Computed values

Calculations on a (10-11) slab of hexagonal MgNi6Ge6 in P6/mmm (thickness t = 11.4 Å) with LDA yield a computed band gap of 0.0 eV.
Measurements on BaZrO3 (perovskite, Pm-3m) find a band gap of 5.0 eV (powder, optical spectroscopy). Calculations on BaZrO3 in I4/mcm with DD-r2SCANH yield a computed band gap of 5.6 eV.